Formula & Space group & Case & Method & Remark & Result & expt. \\
\hline
AgZnF4 & P21/c & - & DFT-r2SCAN & - & calculated band gap 0.95 eV & - \\
SrSc4 & I4/mmm & - & DFT-r2SCAN & - & EFG V_zz (Sr) -6.89 ×10²¹ V/m²; quadrupole asymmetry parameter for strontium 0.00; Sr quadrupolar coupling constant C_Q (absolute value) 50.8 MHz; highest ν_NQR(Sr) 8.47 MHz & - \\
K2PdF5 & P4/mmm & - & DFT-r2SCAN & - & magnetic moment per atom 0.00 μB/atom & - \\
cubic B6 Co21 Zr2 & Fm-3m, no. 225 & - & DFT-r2SCAN & - & R at λ = 450 nm 52 %; R at λ = 550 nm 58 %; R at λ = 633 nm 58 %; R at λ = 650 nm 57 % & - \\
cobalt pentlandite (Co9S8) & - & - & DFT-r2SCAN & - & elastic constant C11 221 GPa; elastic constant C12 63.4 GPa; elastic constant C44 68.1 GPa & - \\
rocksalt NbN & - & - & DFT-PBEsol & - & bulk modulus B 336 GPa & bulk modulus = 292 GPa (single crystal, from measured single-crystal elastic constants) \\
monoclinic Ba2 La1 Nb1 O6 & C2/m, no. 12 & (111) slab, O-terminated, with O and O beneath, from the bulk band edges & DFT-HSE06 & - & E_vac − E_CBM 1.65 eV & - \\
trigonal Pt4 S7 Se3 Sn1 & P3m1, no. 156 & - & r²SCAN+rVV10 & doubtful: the gap is so narrow that the bands may be crossed or inverted & calculated lowest direct bandgap 0.993 eV & - \\
trigonal Cu2 Ge1 S4 Sr1 & P3_221, no. 154 & F_S, Wyckoff site 6c, atomic coordinates 0.04, 0.53, 0.95 & DFT-HSE06 & - & trap level E_t − E_v (+1/-1) 1.15 eV; trap depth E_c − E_t (+1/-1) 1.23 eV & - \\
orthorhombic Sr3Sn2O7(100) on top of orthorhombic SiS2(010) & - & - & r²SCAN+rVV10 & - & interface separation energy 0.27 J/m²; minimum atom–atom distance between film and substrate 3.28 angstrom; interface dipole potential step ΔV 0.08 eV & - \\
tetragonal Co1 F4 Mg1 & I4_1md, no. 109 & - & r²SCAN+U & - & phonon free energy at 50 K 55 meV/atom; phonon free energy at 100 K 54 meV/atom; phonon free energy at 200 K 44 meV/atom; phonon free energy at 298 K 27 meV/atom; phonon free energy at 600 K -66 meV/atom; phonon free energy at 1000 K -247 meV/atom & - \\
trigonal Cd2 Na1 Te4 Y1 & P-3m1, no. 164 & - & DD-r²SCANH with spin-orbit coupling & - & calculated band gap 1.88 eV & - \\